BaIr2P2 [I4/mmm] by GGA-PBEsol (remark: without LO-TO splitting) → highest-frequency Γ mode without LO–TO splitting 429 cm-1
KLaO2 [R-3m] by GGA-PBEsol (remark: without LO-TO splitting) → highest-frequency Γ mode without LO–TO splitting 413 cm-1
NaLuW [I-4] by r²SCAN (remark: without LO-TO splitting) → highest-frequency Γ mode without LO–TO splitting 922 cm-1
ZrWSi [P3m1] by PET-OMat-S (machine-learned potential) (remark: without LO-TO splitting) → highest-frequency Γ mode without LO–TO splitting 413 cm-1
LiPb2Sn [Fm-3m] by rev-vdW-DF2 (remark: without LO-TO splitting) → highest-frequency Γ mode without LO–TO splitting 153 cm-1
dipotassium hexafluoronickelate [Fm-3m] by GGA-PBEsol (remark: without LO-TO splitting) → highest-frequency Γ mode without LO–TO splitting 641 cm-1 [lab value: highest zone-centre phonon = 658 cm⁻¹ (nu3 Ni-F stretch)]
TaWMoP3 [P3m1] by PET-OMat-S (machine-learned potential) (remark: without LO-TO splitting) → highest-frequency Γ mode without LO–TO splitting 430 cm-1
KAs4O6(N3) [P6/mmm] by r2SCAN+rVV10 (remark: without LO-TO splitting) → highest-frequency Γ mode without LO–TO splitting 2114 cm-1
rock salt potassium fluoride by LDA (remark: without LO-TO splitting) → highest-frequency Γ mode without LO–TO splitting 212 cm-1 [lab value: highest zone-centre phonon = 185.8 cm⁻¹]
rutile-type iridium(IV) oxide by GGA-PBEsol (remark: without LO-TO splitting) → highest-frequency Γ mode without LO–TO splitting 758 cm-1 [lab value: highest zone-centre phonon = 752 cm⁻¹ (rutile, Raman scattering)]
scandium oxide bromide [Pmmn] by r2SCAN+rVV10 (remark: without LO-TO splitting) → highest-frequency Γ mode without LO–TO splitting 583 cm-1
SiRuGe [P4/nmm] by GGA-PBEsol (remark: without LO-TO splitting) → highest-frequency Γ mode without LO–TO splitting 451 cm-1
Cu3Bi2 [P-3m1] by GGA-PBEsol (remark: without LO-TO splitting) → highest-frequency Γ mode without LO–TO splitting 182 cm-1
perovskite potassium magnesium hydride by GGA-PBE (remark: without LO-TO splitting) → highest-frequency Γ mode without LO–TO splitting 1161 cm-1
lutetium orthoniobate [I41/amd] by PET-OMAD-S (machine-learned potential) (remark: without LO-TO splitting) → highest-frequency Γ mode without LO–TO splitting 860 cm-1
hcp osmium by GGA-PBEsol (remark: without LO-TO splitting) → highest-frequency Γ mode without LO–TO splitting 221 cm-1
ZnCdSeTe [Pmm2] by PET-OMAD-S (machine-learned potential) (remark: without LO-TO splitting) → highest-frequency Γ mode without LO–TO splitting 186 cm-1
tantalum(III) nitride [P63/mmc] by PET-OMat-S (machine-learned potential) (remark: without LO-TO splitting) → highest-frequency Γ mode without LO–TO splitting 625 cm-1
zincite (zinc monoxide) by PET-OMAD-S (machine-learned potential) (remark: without LO-TO splitting) → highest-frequency Γ mode without LO–TO splitting 524 cm-1 [lab value: highest zone-centre phonon = 552 cm⁻¹ (the silent B1 mode, at 10 K, by inelastic neutron scattering, on a single crystal)]
rock salt sodium fluoride, at 1.5 GPa by GGA-PBEsol (remark: without LO-TO splitting) → highest-frequency Γ mode without LO–TO splitting 262 cm-1 [lab value: NaF (Fm-3m) at ambient pressure: highest zone-centre phonon = 250.5 cm⁻¹]
TiWN [P3m1] by PET-MAD-S 1.6 (machine-learned potential) (remark: without LO-TO splitting) → highest-frequency Γ mode without LO–TO splitting 565 cm-1
HfNbCN [P3m1] by GGA-PBEsol (remark: without LO-TO splitting) → highest-frequency Γ mode without LO–TO splitting 721 cm-1
uranyl sulphate [P4122] by r²SCAN (remark: without LO-TO splitting) → highest-frequency Γ mode without LO–TO splitting 1221 cm-1
alpha-titanium, -0.8% biaxial strain in the (0001) plane by MEAM (force field) (remark: without LO-TO splitting) → highest-frequency Γ mode without LO–TO splitting 258 cm-1
Sn2CuIn [P-6m2] by PET-OMAD-S (machine-learned potential) (remark: without LO-TO splitting) → highest-frequency Γ mode without LO–TO splitting 174 cm-1
VFeP [F-43m] by PET-OMat-S (machine-learned potential) (remark: without LO-TO splitting) → highest-frequency Γ mode without LO–TO splitting 365 cm-1
mercuric cyanamide [P21/c] by r2SCAN+D4 (remark: without LO-TO splitting) → highest-frequency Γ mode without LO–TO splitting 2113 cm-1
LaZn3 [Pm-3m] by r²SCAN (remark: without LO-TO splitting) → highest-frequency Γ mode without LO–TO splitting 149 cm-1
β-elemental tin [I41/amd] by GGA-PBEsol (remark: without LO-TO splitting) → highest-frequency Γ mode without LO–TO splitting 131 cm-1 [lab value: highest zone-centre phonon = 125.1 cm⁻¹ (beta-Sn, body-centred tetragonal, 300 K, Raman scattering)]
InGaAlP3 [P3m1], +2.4% uniaxial strain along [0001] by GGA-PBEsol (remark: without LO-TO splitting) → highest-frequency Γ mode without LO–TO splitting 419 cm-1
NiAs-type palladium monotelluride, at 2 GPa by rev-vdW-DF2 (remark: without LO-TO splitting) → highest-frequency Γ mode without LO–TO splitting 174 cm-1
Ba2ZnTeO6 [Fm-3m] by GGA-PBEsol (remark: without LO-TO splitting) → highest-frequency Γ mode without LO–TO splitting 686 cm-1